DFT results

With r2SCAN+U, we obtain for ZnMn2O4 (I41/a) a Pugh's ductility index (B/G) of 2.96, a compressional wave velocity of 6.88 km/s, a transverse sound velocity of 3.32 km/s, an average sound speed v_avg of 3.73 km/s, a θ_D of 504 K and a minimum phonon thermal conductivity of 1.5 W/mK. With r2SCAN, we obtain for Zr₃AsSe₃ (I4₁32, no. 214) a stiffness coefficient c11 of 182 GPa, a stiffness coefficient c12 of 20.3 GPa and a stiffness coefficient c44 of 35.4 GPa. Calculations on Ca2AuSi (P21/m) with r2SCAN yield a lightness (L*) of 77, a color coordinate a* of -1, a b* of 15 and a metric chroma C*_ab of 15. With r2SCAN, we obtain for ZnMnCrS₄ (Imma, no. 74) an E_f of -0.98 eV atom⁻¹. With PET-OMat-S+D3(BJ) (machine-learned potential), we obtain for CuF3 (C2/m) (-1.6% biaxial strain in the (001) plane) a wavenumber of the lowest-lying optical phonon at the Brillouin zone centre (negative if imaginary) of 151.3 cm⁻¹. With r2SCAN+rVV10, we obtain for ytterbium oxychloride (YbOCl) (R-3m, no. 166) (evaluated at temperature T = 600 K) a phonon frequency below which 50% of the heat is carried for a grain size of 100 nm of 79 cm⁻¹ and a phonon frequency below which 90% of the heat is carried for a grain size of 100 nm of 141 cm⁻¹. Calculations on TaWCo4Al2 (P4/mmm) with WC (remark: doubtful: it includes the strain energy of another functional's geometry) yield an E_f of -0.34 eV atom⁻¹. With r2SCAN shifted to the HSE06 gap, we obtain for yttrium oxyfluoride (YOF) (Pnma, no. 62) a zero-frequency electronic refractive index of 1.75, an optical dielectric constant of 3.06, a n at 589 nm of 1.77, a long-wavelength refractive-index anisotropy of 0.073, a 589 nm birefringence of 0.078 and an Abbe value of 58. When YOF (orthorhombic) is measured, the refractive index is 1.76 (at 589 nm). Calculations on UCoB₄ (Pbam, no. 55) with r2SCAN yield a U 6d partial density of states at the Fermi level per eV per U atom of 0.15, a U 5f partial density of states at the Fermi level per eV per U atom of 1.41, a Co 3d partial density of states at the Fermi level per eV per Co atom of 0.37 and a B 2p partial density of states at the Fermi level per eV per B atom of 0.050. Calculations on N in place of Si at the interface of CoSi2(001) on Si(001), with half a plane of Co (1.69×10¹⁴ per cm²) with r2SCAN (remark: another sort of site lies lower; the contact is strongly strained; a lone dopant may differ; an idealized interface; this method failed its lab check) yield an energy of an interstitial at the interface relative to the main interface site of -1.04 eV, an energy at the Co site in bulk CoSi₂ relative to the main interface site of 0.37 eV and an energy at the Si site in bulk CoSi₂ relative to the main interface site of 2.99 eV. Calculations on SrP₅ (Pnma, no. 62) with r2SCAN yield an unscreened plasma frequency of 1.14 eV, a root-mean-square Fermi velocity of 3.65 ×10⁵ m/s, a figure of merit ρ_0λ of 150 ×10⁻¹⁶ Ω m², a smallest principal plasma frequency of 0.48 eV, a highest plasma frequency ω_p in any direction of 1.63 eV and a product of bulk resistivity and mean free path (ρ_0λ) along the optimal axis of 77.3 ×10⁻¹⁶ Ω m². With HSE06, we obtain for Re substituting for Ti in TiO2-II (Pbcn) (1 in 8) a calculated largest eigenvalue gap in the neighborhood of the Fermi level of 2.015 eV, a calculated E_gap (HOMO-LUMO) of 2.015 eV and a total spin moment per cell of 3 μ_B. In the lab, TiO2 (Pbcn) shows an optical gap of 3.18 eV (nanostructure, roughly, taken as an indirect gap, at an unstated temperature, by EELS and diffuse reflectance, on a nanocrystalline powder). With r2SCAN, we obtain for RbLaIn₂Cl₆ (R3, no. 146) (under biaxial strain of -0.8% in the (10-10) plane) a length of lattice vector c of 19.02 Å, a density ρ of 3.098 g cm⁻³, an avg. NN distance r_NN of 2.898 Å, a shortest La–neighbor distance in the first coordination shell of 2.779 Å, a distance from La to its farthest first-shell neighbor of 2.831 Å and an out-of-plane strain ε_⊥ for the (10-10) orientation of 1.024 %. Calculations on K3Ra2UO6 (C2/m) with r2SCAN+U yield an average partial charge on potassium by Bader partitioning of 0.82 e, an average partial charge on radium by Bader partitioning of 1.56 e, an average partial charge on uranium by Bader partitioning of 2.71 e and an average partial charge on oxygen by Bader partitioning of -1.38 e. With HSE06, we obtain for Bi₂MnS₄(001) surface (C2/m, no. 12) (S-terminated, with Bi beneath, from the bulk band edges) a surface ionisation energy of 5.31 eV. Calculations on rocksalt barium selenide with r2SCAN+rVV10 yield an E_above_hull of 0.0 meV per atom, an energy of cohesion of 4.86 eV atom⁻¹ and a density ρ of 4.98 g cm⁻³. When it is measured, the cohesive energy is 800 kJ/mol, or 4.15 eV per atom (heats of formation) and the density is 5.02 g/cm³ (B1). Calculations on La₃PSe₂ (Immm, no. 71) with r2SCAN+rVV10 yield an unscreened plasma frequency of 4.41 eV, a root-mean-square Fermi velocity of 6.90 ×10⁵ m/s, a figure of merit ρ_0λ of 17.9 ×10⁻¹⁶ Ω m², a smallest principal plasma frequency of 3.96 eV, a highest plasma frequency ω_p in any direction of 4.83 eV and a product of bulk resistivity and mean free path (ρ_0λ) along the optimal axis of 15.3 ×10⁻¹⁶ Ω m². With r2SCAN, we obtain for HfRuPt₂ (P4/mmm, no. 123) an average partial charge on hafnium by Bader partitioning of 1.87 e, an average partial charge on ruthenium by Bader partitioning of -0.24 e and an average partial charge on platinum by Bader partitioning of -0.81 e. With r2SCAN + spin-orbit coupling, we obtain for WMo₂Te₂Se₄ (P3m1, no. 156) a r2SCAN E_g w/ SOC of 0.53 eV. Calculations on lithium niobate-type magnesium titanate with r2SCAN yield a density ρ of 3.92 g cm⁻³, an E_hull (compound itself excluded from the hull) of 21 meV per atom and an energy of cohesion of 6.20 eV atom⁻¹. As measured, MgTiO3 (geikielite, R-3) has a density of 4.05 g/cm³ (natural mineral, specific gravity). With vdW-DF-cx, we obtain for L12 CrPt₃ a site-resolved spin magnetic moment of Cr of 2.68 μ_B and a site-resolved spin magnetic moment of Pt of 0.04 μ_B. In experiments on it, the ordered moment is 2.88 μB (for Cr, polarized neutron diffraction) and the ordered moment is 0.27 μB (Cu3Au type, for Pt, ordered state). With r2SCAN, we obtain for Sr₃BiAlO₆ (P2₁/c, no. 14) (evaluated at temperature T = 600 K) a median mean free path of heat carriers of 10 nm, a thermal-conductivity-weighted median phonon group velocity of 2.5 km/s and a τ_median of heat-conducting phonons of 5.4 ps. Calculations on GeSi₇ (P-4m2, no. 115) (under biaxial strain of +3% in the (001) plane) with PBEsol yield a wavenumber of the lowest-lying optical phonon at the Brillouin zone centre (negative if imaginary) of 100.2 cm⁻¹, a κ_l,avg (300 K) of 51.66 W/mK, a lattice thermal conductivity perpendicular to the c axis at 300 K of 59.91 W/mK, a κ_L along the c axis at 300 K of 35.16 W/mK and an isotropic average of the lattice thermal conductivity tensor at 300 K in the absence of isotopic disorder of 56.22 W/mK. Calculations on chlorine at the oxygen position (Cl_O) in silver selenite (Ag₂SeO₃) (P2₁/c, no. 14) (Wyckoff position 4e at (0.27, 0.53, 0.31)) with r2SCAN with HSE06 band edges yield a number of unpaired electrons (q = +1) of 0.00, a number of unpaired electrons (q = 0) of 1 and a number of unpaired electrons (q = -1) of 0.00.